Q: What does r²SCAN + SOC give for Be2GeSiP4 (I-4)?
A: The 600 K intrinsic carrier concentration is 1.1e+15 per cm³ and the 900 K intrinsic carrier concentration is 7.8e+16 per cm³.

Task: estimate the r²SCAN+rVV10 result for ZrMnAs (Pnma).
Answer: formation enthalpy -0.90 eV atom⁻¹

Q: What does r2SCAN meta-GGA give for β-barium hexafluorozirconate?
A: The n-type DOS effective mass is 10 m₀, the effective density of states in the conduction band at room temperature is 8.4e+20 per cm³, the E_CB2 − E_CB1 is 0.03 eV, the effective mass of holes is 3.4 m₀, the density of states effective mass of holes is 5.9 m₀ and the hole effective density of states (Nv) at room temperature is 3.6e+20 per cm³.

Q: What does optPBE-vdW give for Nb3CON (Imm2)?
A: The theoretical band gap Eg is 0.00 eV.

Q: What does r2SCAN meta-GGA give for HfCu3SeS3 (R3m)?
A: The DOS within ~0.4 eV of EF is 0.712 states/eV per atom, the largest normal-mode wavenumber at the simulation cell's Brillouin-zone center is 381.5 cm-1 and the HfCu3S4–HfCu3Se4 mixing energy (P-43m endmembers as reference) is -3.534 meV atom⁻¹.

Q: What does GGA-PBEsol give for the (100) facet of BaCaCdPAs (Cmc21) (4.4 Å slab)?
A: The theoretical band gap Eg is 0.78 eV.

Task: estimate the HSE06 hybrid DFT result for MgZn5S2Te4 (P3m1) (under 6 GPa pressure).
Answer: volume per atom 24.1 Å³ per atom

Q: What does r2SCAN meta-GGA give for Sc5Si6 (Cmmm)?
A: The elastic stiffness constant C44 is 57.5 GPa, the elastic stiffness constant C55 is 103 GPa and the elastic stiffness constant C66 is 47.9 GPa.

Task: estimate the r2SCAN meta-GGA result for YMgPdGa (F-43m).
Answer: D(EF) 0.50 per eV per atom

Q: What does r²SCAN+rVV10 give for Cs2Mg2Po3 (C2/m)?
A: The zz component of the Cs electric-field-gradient tensor in its principal axis system is 6.66 ×10²¹ V/m², the asymmetry parameter of the electric field gradient at Cs is 0.60, the modulus of the cesium nuclear quadrupole coupling e²Qq/h is 0.553 MHz, the maximum cesium nuclear quadrupole resonance (NQR) frequency is 0.114 MHz, the zz component of the Mg electric-field-gradient tensor in its principal axis system is -0.33 ×10²¹ V/m² and the asymmetry parameter of the electric field gradient at Mg is 0.69.

Q: What does r²SCAN, from the optical spectrum give for CsAu3Te3 (Pm-3n)?
A: The conduction-electron plasma energy is 2.70 eV.

Q: What does SevenNet-l3i5 (machine-learned potential) give for MoGeSi (F222)?
A: The volume per atom is 14.6 Å³ per atom.

Task: estimate the r²SCAN+rVV10 with HSE06 band edges result for the ZnSiAs2(100) (I-42d)/CuCl(100) (F-43m) heterojunction, fit 2 (remark: this method missed its lab check).
Answer: barrier height for holes going from ZnSiAs2 to CuCl 0.80 eV and barrier height for electrons going from CuCl to ZnSiAs2 0.13 eV

Q: What does r2SCAN meta-GGA give for double perovskite Cs2NaScF6 (remark: The zero-point shift is larger than 1.5 eV, far beyond any that we have tested, so it's doubtful)?
A: The single-axis r.m.s. amplitude of vibration of Cs at 0 K is 4.3 pm and the single-axis r.m.s. amplitude of vibration of Cs at room temperature is 11.3 pm.

Q: What does HSE06 hybrid DFT give for ordered Mg0.8Cd0.2S (I-4m2)?
A: The theoretical smallest direct gap is 3.73 eV, the ρ is 2.65 g/cm3 and the decomposition energy (negative if stable) is 19 meV atom⁻¹.

Task: estimate the r2SCAN meta-GGA result for HfRh4Zn2Sn (P4/mmm).
Answer: wavelength of the dip in R(λ) 670 nm and minimum reflectance of the dip 46 %

Task: estimate the DD-r²SCANH with spin-orbit coupling result for Mg2HgZnSe4 (I-42m).
Answer: Eg^dir − Eg (DD-r2SCANH) 0.00 eV

Task: estimate the r²SCAN+U result for CoGeIrO6 (P-31c).
Answer: Co spin moment magnitude (with SOC) 2.61 μB, Ir spin moment magnitude (with SOC) 0.87 μB and O spin moment magnitude (with SOC) 0.13 μB

Task: estimate the r2SCAN meta-GGA result for KPdH (Cmcm) (remark: doubtful).
Answer: mh* (harmonic average over directions) 1.259 m₀

Q: What does GGA-PBEsol give for scheelite-type calcium selenate?
A: The formation enthalpy is -1.74 eV atom⁻¹.
When CaSeO4 (phase not stated) is measured, the formation enthalpy is -265.25 kcal/mol (298 K).

Task: estimate the r2SCAN meta-GGA result for CaEuAu2In4 (Amm2).
Answer: ρλ along the worst axis 28.3 ×10⁻¹⁶ Ω m²

Q: What does r²SCAN+rVV10 with HSE06 band edges give for S_F in tin(II) monofluorophosphate (SnPO3F) (P21/c) (growth conditions most conducive to defect formation)?
A: The ΔEf(q = 0) with the Fermi energy at the VBM is 1.34 eV and the ΔEf(q = -1) with the Fermi energy at the VBM is 3.06 eV.

Q: What does r2SCAN meta-GGA give for a self-trapped hole in CsSb(PO4)2 (P-3)?
A: The polaron stabilization energy is 1.06 eV, the trap level above the valence band edge is 2.41 eV, the structural distortion energy ΔE_dist is 1.35 eV and the hopping barrier is 0.42 eV.

Task: estimate the r²SCAN+rVV10 result for Ag2CdSiTeS3 (Cm).
Answer: total magnetic moment per atom 0.00 μB/atom

Task: estimate the HSE06+D3 result for carbon dioxide (CO2) (P42/mnm) (under 4 GPa pressure).
Answer: bulk modulus K 29 GPa
In experiments on CO2 (Pa-3) at ambient pressure, the bulk modulus is 8 GPa (from measured speeds of sound).

Task: estimate the r2SCAN meta-GGA result for the (02-21) surface of Cu6Ge (R-3m).
Answer: surface formation energy 1.51 J/m2

Task: estimate the r2SCAN meta-GGA result for Sr3Au2In9 (Immm).
Answer: imaginary part of the dielectric constant due to interband transitions at 3 eV 13 and imaginary part of the dielectric constant due to interband transitions at 5 eV 4.1

Q: What does PBEsol+DMFT at 600 K with a fixed double counting, paramagnetic give for HfMoMn4 (F-43m) (double counting: fixed, bands: pbesol, kelvin: 600)?
A: The band gap of the paramagnetic state from DMFT is 0.0 eV, the mass renormalisation factor within DMFT is 1.58, the DMFT Sommerfeld coefficient Cel/T per formula unit is 32.2 mJ/(mol K²), the largest long-time local moment (z component, paramagnetic DMFT) is 0.63 μB and the largest DMFT instantaneous on-site magnetic moment (z component) is 2.10 μB.

Q: What does r2SCAN meta-GGA give for a dilute Al solute in L12 FeNi3 (Pm-3m) (remark: it replaces Fe)?
A: The heat of solution ΔH_sol at the solubility limit is 0.07 eV and the ΔV on adding the solute is 0.5 Å³ per solute atom.

Task: estimate the r2SCAN meta-GGA result for the (011) facet of MgTi4N5 (Immm) (N-terminated, with Ti, N, Ti, N, Ti, N and Ti beneath).
Answer: E_vac − EF 3.91 eV

Q: What does r2SCAN meta-GGA give for LaRuOsSi2 (I-4m2)?
A: The c33 is 167.9 GPa, the c44 is 81.08 GPa, the VRH Poisson's ratio is 0.239, the longitudinal wave velocity of the polycrystalline aggregate is 5.206 km s⁻¹, the transverse acoustic velocity vT in polycrystalline form is 3.050 km s⁻¹ and the Debye temperature from elastic wave velocities is 384.7 K.

Task: estimate the r2SCAN meta-GGA result for Ni2RhCu3 (P21/m).
Answer: ρλ along the worst axis 15.0 ×10⁻¹⁶ Ω m² and degree of spin polarization of the current 53 %